First-principles data

We ran GGA-PBEsol on orthorhombic RhMoV6 (space group Cmmm) and found that its E_f is -0.21 eV atom⁻¹.

When Ca2YBiO6 (space group R3) (at 600 K) is calculated with r²SCAN, the median MFP of heat-carrying phonons is 30 nm, the median velocity of the phonons responsible for heat conduction is 3.0 km/s and the median relaxation time τ of the heat carriers is 9.0 ps.

When a neutral copper monovacancy (V_{Cu}) in hexagonal delafossite CuYO2 (Cu-rich) is calculated with r²SCAN, the E_form is 1.65 eV.

When antifluorite potassium oxide is calculated with r²SCAN, the average K Bader charge is 0.76 e and the average O Bader charge is -1.53 e.

When ilmenite nickel titanate (space group R-3) (+3% uniaxial strain along [1-100]) is calculated with PET-OMat-S (machine-learned potential) (remark: not the ground state), the E_strained − E_unstrained is 6.231 meV atom⁻¹ and the uniaxial normal stress (compression negative) is 6.492 GPa.

Measurements on unstrained CuAl (C2/m) find a volume of 14.03 Å³/atom (diffraction). When CuAl (space group Pm-3m) (+2.4% biaxial strain in the (001) plane) is calculated with GGA-PBEsol, the volume per atom is 13.0 Å3/atom.

We ran r²SCAN on rhombohedral Al2Bi2BaO7 (space group R32) and found that its energy separation ΔE to the next valence band is 0.00 eV.

We ran r²SCAN+rVV10 and HSE06 on triclinic CoY6Br10 (space group P-1) and found that its maximum polar LO phonon wavenumber is 279 cm^-1.

When C18H18BNO (space group P-1) is calculated with r²SCAN+SOC, the spin splitting of the valence band is 0.00 meV, the k-linear spin-splitting coefficient of the valence band is 0.00 eV Å, the spin-splitting energy ΔE (CB) is 0.00 meV and the linear spin-splitting coefficient of the conduction band is 0.00 eV Å.

When Sc2ZrZn8 (space group Immm) is calculated with r²SCAN, the PDOS(EF) of scandium 3d orbitals per eV per atom of Sc is 0.85, the PDOS(EF) of zirconium 4d orbitals per eV per atom of Zr is 1.92 and the PDOS(EF) of zinc 3d orbitals per eV per atom of Zn is 0.014.

When the (101) facet of tetragonal ZnBa2N2 (space group I4/mmm) (outermost layer Ba, subsurface N, from the bulk band edges) is calculated with HSE (remark: The ionisation energy lies outside the usual range, so it may be wrong), the surface ionization energy is 1.96 eV.

We ran GGA-PBEsol on SrPdRuGe2 (space group I-4m2) and found that its E_f is -0.63 eV atom⁻¹.

We ran r²SCAN+SOC on p-type carriers in beta-iron tetraphosphide (space group C2/c) (remark: The undoped crystal's own electrons and holes change the coefficient by 10 μV/K or more up to 10¹⁸ per cm³ at 900 K, and the second set's often at heavier doping and lower temperature too. Those values hang on the gap, and on giving electrons and holes the same relaxation time. r2SCAN usually makes a gap too narrow) and found that its absolute Seebeck coefficient S(T = 300 K) at doping level N = 1e+18 cm⁻³ is 612 μV/K, its absolute Seebeck coefficient S(T = 300 K) at doping level N = 1e+19 cm⁻³ is 414 μV/K, its absolute Seebeck coefficient S(T = 300 K) at doping level N = 1e+20 cm⁻³ is 219 μV/K and its absolute Seebeck coefficient S(T = 300 K) at doping level N = 1e+21 cm⁻³ is 62 μV/K.

We ran WC on substitutional B on the Zn site in Ga2Se6Zn3 (space group R3, No. 146) (1 out of 9) (remark: doubtful: it includes the strain energy of another functional's geometry) and found that its energy of substitution is 2.53 eV.

When the (10-10) surface of C14 Mg2Lu (space group P63/mmc) (15.4 Å film) is calculated with r²SCAN, the D(E) averaged from about 0.2 eV below to about 0.2 eV above EF is 0.864 states/eV per atom.

We ran r²SCAN on tetragonal Pd12VCa3 (space group P4/mmm) and found that its magnetic moment per atom is 0.00 μB/atom.